{"compound": "F8 O17 P6 Zr3", "space_group": "#11", "method": "DFT-HSE06", "calculated band gap [eV]": 6.1}
{"compound": "CaC4O4", "space_group": "I4/mcm", "method": "DFT-HSE06", "calculated band gap [eV]": 3.6}
{"compound": "N1 Nb1 Zr3", "space_group": "#221", "method": "DFT-HSE06", "calculated band gap [eV]": 0.0}
{"compound": "C1 N1 Th1", "space_group": "#12", "method": "DFT-HSE06", "calculated band gap [eV]": 2.4}
{"compound": "YPtSb", "space_group": "Pnma", "expt.": "YPtSb (F-43m): band gap 0.16 eV (high-temperature resistivity)", "method": "DFT-HSE06", "calculated band gap [eV]": 0.0}
{"compound": "K3 Np1 Te6 Ti2", "space_group": "#12", "method": "r²SCAN+rVV10", "calculated band gap [eV]": 0.1}
{"compound": "RbNb2PSe10", "space_group": "Pc", "method": "DFT-HSE06", "calculated band gap [eV]": 1.8}
{"compound": "As2 Ba1 Cr1 Ni1", "space_group": "#119", "system": "under 12 GPa pressure", "method": "PBEsol+DMFT", "calculated band gap [eV]": 0.0}
{"compound": "Cs2 Te2", "space_group": "#55", "method": "G0W0 with spin-orbit coupling", "calculated band gap [eV]": 2.5}
{"compound": "In7 N1 Sb6", "space_group": "#160", "method": "DFT (LDA)", "calculated band gap [eV]": 0.0}
{"compound": "Ga3 In3 N8 Y2", "space_group": "#156", "method": "DSH", "calculated band gap [eV]": 1.8}
{"compound": "Hf1 Nb1 O4", "space_group": "#109", "method": "DFT-HSE06", "calculated band gap [eV]": 1.5}
{"compound": "C24H26CuO4", "space_group": "#2", "method": "DFT-HSE06", "calculated band gap [eV]": 3.6}
{"compound": "Br6 Rb1 Sc1 Y1", "space_group": "#163", "method": "DFT-HSE06", "calculated band gap [eV]": 1.4}
{"compound": "La1 O1 Se2 V1", "space_group": "#12", "method": "DFT-HSE06", "calculated band gap [eV]": 0.8}
{"compound": "Cr1 Mo5 Ta6", "space_group": "#71", "method": "HSE12", "calculated band gap [eV]": 0.0}
{"compound": "Ge6 S1 Te5", "space_group": "#12", "method": "DFT-HSE06", "calculated band gap [eV]": 0.4}
{"compound": "Al1 Cu1 W1", "space_group": "#74", "method": "optB88-vdW", "calculated band gap [eV]": 0.0}
{"compound": "B4 Mn3 Mo1", "space_group": "#36", "method": "DFT-r2SCAN", "calculated band gap [eV]": 0.0}
{"compound": "PbCoPuO6", "space_group": "P-31c", "method": "DFT-HSE06", "calculated band gap [eV]": 2.3}
{"compound": "Ni7 Zn1", "space_group": "#225", "method": "optB88-vdW", "calculated band gap [eV]": 0.0}
{"compound": "O12 P3 V2", "space_group": "#14", "method": "DFT-HSE06", "calculated band gap [eV]": 2.0}
{"compound": "Cu2 Fe1", "space_group": "#69", "method": "DFT-r2SCAN", "remark": "not the ground state", "calculated band gap [eV]": 0.0}
{"compound": "B4 Ba1 Nb1", "space_group": "#191", "system": "lattice parameters set to CaNbB4 values", "method": "HSE03", "calculated band gap [eV]": 0.0}